Calculated properties

gadolinium aluminate (R-3c, No. 167) by r2SCAN => formation energy -3.57 eV/atom [experiment: GdAlO3 (perovskite, Pnma): formation enthalpy -1785 kJ/mol (298 K)]
PtPd$_9$Nb$_2$ (P4/mmm, No. 123) by r2SCAN => absorption of a small sphere in water (400 to 700 nm) 9.1 μm²/μm³, absorption of a small sphere in water (700 to 1350 nm) 2.6 μm²/μm³
CuGa2GeO6 (P1) by r2SCAN => magnetisation 0.12 T
ordered MgS$_{0.25}$Se$_{0.5}$Te$_{0.25}$ (R3m, No. 160) by HSE06 (remark: doubtful: it includes the strain energy of another functional's geometry) => formation energy -1.32 eV/atom
NiCoHfSi$_2$ (Cccm, No. 66), under biaxial strain of +2.4% in the (001) plane, other dimensions fixed by AM05 => density of states within about 0.2 eV of the Fermi level 0.635 states/eV per atom
Al3P2Sb (Imm2), (010) surface, 12.1 Å film by PET-OMat-S (machine-learned potential) => surface energy 0.88 J/m2
AgPt2Zn2Ga2 (R-3m) by PBEsol => elastic constant C33 202.5 GPa, elastic constant C44 35.39 GPa, Poisson's ratio (Hill average) 0.354, longitudinal speed of sound in a polycrystal 4.142 km/s, transverse speed of sound in a polycrystal 1.968 km/s, elastic Debye temperature 263.6 K
Pt$_5$Co (C2/m, No. 12) by r2SCAN => magnetisation 0.53 T, spin polarisation at Fermi level -23 %
barium zinc pyrophosphate (P-1, No. 2), (100) face, top layer O, then O and BaZnO by r2SCAN => filled surface states above valence top 0.53 eV, tensile surface stress averaged over directions 0.5 N/m
Pt2Cu5Au2 (C2/m) by r2SCAN => states at the Fermi level per eV per atom of its element (Pt 5d) 0.33, states at the Fermi level per eV per atom of its element (Cu 3d) 0.11, states at the Fermi level per eV per atom of its element (Au 5d) 0.087
Mg$_3$LaSb$_3$ (R-3, No. 148), conduction-band electrons by HSE06 + spin-orbit coupling => highest power factor over relaxation time (300 K) 28 ×10¹⁰ W/(m K² s), highest power factor over relaxation time (600 K) 46 ×10¹⁰ W/(m K² s), highest power factor over relaxation time (900 K) 59 ×10¹⁰ W/(m K² s)
bcc barium by optB88-vdW => elastic constant C33 13.1 GPa, elastic constant C44 10.9 GPa, elastic constant C66 10.9 GPa [experiment: C44 9.5 GPa (300 K, inelastic neutron scattering)]